We ran GGA-PBEsol on NaP$_2$Ta (R$\bar{3}$m) and found that its calculated VBM–CBM gap is 0.00 eV. We ran HSE06 on the Al$_2$AsSb (11$\bar{2}$0) surface (P3m1) (10.4 Å film) and found that its calculated VBM–CBM gap is 1.71 eV. When Bi$_2$GaTl (P$\bar{4}$m2) is calculated with TPSS, the calculated VBM–CBM gap is 0.00 eV. When F$_2$ISb (Amm2) (start: r²SCAN) is calculated with GW (G0W0@r2SCAN), the calculated VBM–CBM gap is 1.50 eV. We ran r²SCAN on ScTi2Ir2B2 (Cmmm) and found that its calculated VBM–CBM gap is 0.00 eV. When InTe (Fm-3m) (-2% biaxial strain in the (111) plane) is calculated with GGA-PBEsol, the calculated VBM–CBM gap is 0.00 eV. Experimentally, unstrained InTe (tetragonal TlSe-type, I4/mcm) has a band gap of 0.4 eV (77 K, scanning tunnelling spectroscopy). We ran TPSS on half-Heusler IrMnSb (-2.4% uniaxial strain along [001]) and found that its calculated VBM–CBM gap is 0.00 eV. We ran HSE06 on Bi$_2$OSe$_2$ (P4/nmm) and found that its calculated VBM–CBM gap is 1.12 eV. When RbSeTe (Cm) is calculated with r2SCAN+rVV10, the calculated VBM–CBM gap is 1.72 eV. We ran HSEsol on MgZnSe2 (R-3m) (+2% biaxial strain in the (0001) plane) and found that its calculated VBM–CBM gap is 1.10 eV. We ran HSE06 on BaBi$_2$F$_8$ (C2/m) and found that its calculated VBM–CBM gap is 5.73 eV. We ran PBE0@PBE on the MgO$_2$Zn (11$\bar{2}$0) surface (R3m) (6.5 Å film) and found that its calculated VBM–CBM gap is 4.56 eV. In experiments on Mg0.5Zn0.5O (alloy), the band gap is 4.5 eV (film).